DFT results

Crystal	Symmetry	System	Method	Result	expt.
monoclinic Rh2La3Ge4	C2/m	-	DFT-r2SCAN	elastic constant C44 26.3 GPa; elastic constant C55 50.7 GPa; elastic constant C66 34.8 GPa; elastic constant C15 -16.9 GPa; elastic constant C25 -15.3 GPa; elastic constant C35 -19.1 GPa	-
rhombohedral Mg2Cu3SbO6	R-3c	-	DFT-HSE06	high-frequency dielectric constant ε∞ 4.26; refr. index 2.06; linear birefringence 0.159; reflectance in the transparent region below the gap 0.120; electronic polarisability 17.7 Å³ per formula unit	-
orthorhombic Ga3Ti5	Cmmm	-	DFT-r2SCAN	ρ_calc 5.870 g/cm3; average nearest-neighbor distance ⟨dNN⟩ 2.687 Å; lattice parameter along the a axis 6.202 Å; b 9.097 Å; lattice parameter c 4.497 Å; ⟨dNN⟩ (Ga site, 12-fold coordination) 2.869 Å	-
ZrV(PO4)2	C2/m	-	r²SCAN+U	net spin moment 0.00 μ_B/atom	-
2H-SnS2	-	-	DFT (LDA)	incompressibility 38 GPa	bulk modulus 27.9 GPa
TmAgTe2	P-421m	at 300 K	r²SCAN+rVV10	κ_lat 1.3 W m-1 K-1; kL (no isotope scattering) 1.3 W m-1 K-1; polycrystalline lattice thermal conductivity (100 nm grain size) 0.89 W m-1 K-1; lattice thermal diffusivity αL 0.89 mm²/s; isochoric volumetric heat capacity 1.43 MJ/(m³ K); Cv-weighted anharmonic phonon linewidth as % of frequency 4.7	-
orthorhombic CuDyEuS3	Pnma	-	r²SCAN+rVV10	incompressibility 65 GPa	-
KPuO2	R-3m	-	r²SCAN+U	O 2p electron count per atom (filled states) 4.9; occupied O 2p band center relative to the valence band maximum -3.79 eV	-
tetragonal La3GeN	P4/mbm	-	r²SCAN+rVV10	average La Bader charge 1.27 e; average Ge Bader charge -1.99 e; average N Bader charge -1.83 e	-
CdGa2O4	Fd-3m	on the lattice of ZnGa2O4	DFT-HSE06	calculated bandgap 4.05 eV	unstrained CdGa2O4 (Fd-3m): band gap 3.5 eV (powder, diffuse reflectance)
LiThNSe	R-3m	+2.25% shear strain between [11-20] and [1-100]	MACE-MPA-0+D3(BJ) (machine-learned potential)	min. optical phonon freq. at Γ (imag. as negative) 82.03 cm^-1	-
rhombohedral ordered Zn0.5Mg0.5Se0.25Te0.75	R3m	-1% strain applied along the [11-20] axis	DFT-r2SCAN	min. optical phonon freq. at Γ (imag. as negative) 31.61 cm^-1	-